* F-43m GaAs(100) on P-3m1 CaZn2As2(10-11), fit 3: r2SCAN+rVV10 work of separation W_sep 0.741 J m⁻², shortest interatomic distance across the interface 2.47 Å, interface dipole 0.712 eV
* Ga₂S₃ (digallium trisulfide) (#36): rVV10 formation energy -0.71 eV per atom; vs observed: Ga2S3 (Cc): formation enthalpy = -122.8 kcal/mol, or -1.065 eV/atom (298 K)
* Ti₃TaC₄ (#221), Cu in dilute solid solution: r2SCAN meta-GGA Cu solution enthalpy 1.91 eV, solution energy of Cu at the solubility limit 1.91 eV, relaxation volume of the Cu solute 8.3 Å³, ΔH_sol(saturation) − ΔH_sol(elemental reference) 0.00 eV
* AcScF6 (R-3), interstitial F, in the growth that favours it most: r2SCAN with HSE06 band edges formation energy with the Fermi level at midgap -0.81 eV
* Cu2CdGeS4 (P1): PET-MAD-S 1.6 (machine-learned potential) VRH shear modulus G 26.41 GPa, Young's modulus (Voigt–Reuss–Hill average) 70.44 GPa, maximum zone-centre vibrational frequency of the computational cell 366.0 cm^-1, energy relative to the I4̄2m ordering 19.16 meV per atom, Poisson's ratio (Hill) 0.333, polycrystalline longitudinal sound velocity 4.784 km s⁻¹
* gunningite (ZnSO₄·H₂O): r2SCAN meta-GGA B/G 2.21, longitudinal acoustic velocity 5.43 km s⁻¹, speed of sound (transverse waves) 2.89 km s⁻¹, mean sound velocity v_m 3.23 km s⁻¹, Debye characteristic temperature 448 K, minimal lattice thermal conductivity (k_min) 1.4 W/(m K)
* ordered Ge₀.₅Si₀.₅S₂ (#82), gap: HSE06: the Bethe-Salpeter equation (on r2SCAN's bands) lowest singlet exciton binding energy from the Bethe–Salpeter equation 0.487 eV, energy offset ΔE of the lowest optically bright exciton from the lowest singlet state 0.000 meV, splitting between the lowest singlet and the first non-dark singlet 0.000 meV, total oscillator strength of the lowest bright exciton 0.39 per nm³, polarization-maximized oscillator strength of the lowest bright excitonic transition 0.6 per nm³, exciton singlet–triplet splitting 224.1 meV
* Fm-3m NbN(100) on Pnma Sr2Ge(100): r2SCAN+rVV10 (remark: this method failed a lab check: work of separation) work of separation W_sep 0.816 J m⁻²
* C₆H₁₁Cd₂Cl₅N₂O₃ (#2): r2SCAN+rVV10 electron effective mass along a direction 23° from [11̄0] 5.2 m_e, electron effective mass along a direction 12° from [110] 7.9 m_e, electron effective mass along a direction 10° from [001] 17 m_e
* Sc2Mg2Ag2AuIn (P-4m2): r2SCAN meta-GGA CIELAB lightness L* 73, color coordinate a* 6, CIELAB b* 10, metric chroma C*_ab 12
* Y₂Pt₂Sn (#127), Ag incorporated on the Pt sublattice, 1 of 12 replaced: PET-OMat-S (machine-learned potential) substitution energy 1.44 eV
* Ge₀.₈₇₅Sn₀.₁₂₅–In₀.₁₂₅Al₀.₈₇₅As heterointerface, pseudomorphic on Ge(110): HSE06 + SOC valence band step from the second layer to the first layer 1.317 eV, calculated band gap of the first layer 0.266 eV, calculated band gap of the second layer 1.811 eV
* HfMn₄Zn (#216): r2SCAN meta-GGA rigidity modulus 66.5 GPa, modulus of elasticity 149 GPa, Poisson ratio 0.12, calculated density 8.73 g/cc, B 64.7 GPa, universal anisotropic index 0.10
* Ca3Y2ScTe6 (C2/m): r2SCAN+rVV10 interband contribution to ε_2 at 3 eV 3.2, interband contribution to ε_2 at 5 eV 9.2
* TiW₇ (#166): r2SCAN meta-GGA density of states at the Fermi level 0.34 per eV per atom
* BiPO₄ (bismuth orthophosphate) (#11), T = 600 K: r2SCAN meta-GGA median phonon MFP for thermal transport 6.3 nm, median v_g of heat-carrying phonons 2.3 km s⁻¹, median relaxation time of heat-carrying phonons 2.9 ps
* ZnGa4As4S (R3m), Mg on Ga's site, site 3a at 0 0 0.4, in the growth that favours it most: r2SCAN with HSE06 band edges formation energy in the 0 charge state with the Fermi level at the valence band maximum 0.98 eV, formation energy in the -1 charge state with the Fermi level at the valence band maximum 1.01 eV
* C15 ZrCo₂ (#227): r2SCAN meta-GGA formation energy -0.21 eV per atom; vs observed: formation enthalpy = -107 kJ/mol (298 K, direct synthesis calorimetry)
* HfCo₂Ga (#225): DFT (PBEsol) (remark: without LO-TO splitting) ω_max(Γ) 218 cm^-1
* AgBiOF₂ (#63): r2SCAN meta-GGA Frohlich constant for electrons 2.68, polaron binding energy for electrons 116 meV, electron-polaron mass m_pol 1.0 m_e, effective LO phonon energy ħω_LO 42 meV
* AgZnPS4 (Pna21), electrons: HSE06 + SOC thermoelectric power (TEP) at 900 K with doping of 1e+18 per cubic centimetre -726 μV/K, thermoelectric power (TEP) at 900 K with doping of 1e+19 per cubic centimetre -528 μV/K, thermoelectric power (TEP) at 900 K with doping of 1e+20 per cubic centimetre -331 μV/K, thermoelectric power (TEP) at 900 K with doping of 1e+21 per cubic centimetre -144 μV/K
* FrNiP₃O₉ (#155): r2SCAN+U formation energy -2.32 eV per atom
* ScAlCO (#166), temperature: 300, bands: hse06, carriers: holes, doping: 19: r2SCAN's bands fitted to HSE06's (with spin-orbit coupling) band-gap energy of the bands employed, from HSE06 with spin-orbit coupling (SOC) 1.19 eV
* Ba₃Au₂Sn₄ (#12): r2SCAN meta-GGA density of states at the Fermi level 0.51 per eV per atom
* ScNiSi (#62): r2SCAN meta-GGA second-order elastic constant C44 107 GPa, second-order elastic constant C55 76.3 GPa, second-order elastic constant C66 63.0 GPa
* I41/amd ThSiO4(100) on Fm-3m KBr(110): r2SCAN+rVV10 with HSE06 band edges valence band step from the substrate to the film -0.45 eV, conduction band step from the substrate to the film 0.83 eV
* Sb₂S₀.₇₅Se₂.₂₅ (#62), chemically disordered alloy: r2SCAN+rVV10 average Sb–S nearest-neighbor distance 2.58 Å, average Sb–Se nearest-neighbor distance 2.70 Å
* Im3̄m V(100)/P6₃mc AlN(101̄0): r2SCAN+rVV10 (remark: this method failed a lab check: work of separation) work of separation W_sep 2.79 J m⁻²
* NaAlSeS (#9): r2SCAN meta-GGA S quadrupolar coupling magnitude 10.7 MHz, highest-frequency S NQR line 5.81 MHz
* SrGa2Ge2 (P-3m1): PET-OMat-S (machine-learned potential) lowest zone-centre optic mode frequency (negative when imaginary) 50.93 cm^-1
* La₂IrTe (#166): r2SCAN+rVV10 ⟨ε_2^inter⟩ (800–2500 nm) 5.5
* CaPdSb₂O₆ (#146): WC harmonic average of the effective mass of holes over crystal directions 3.438 m_e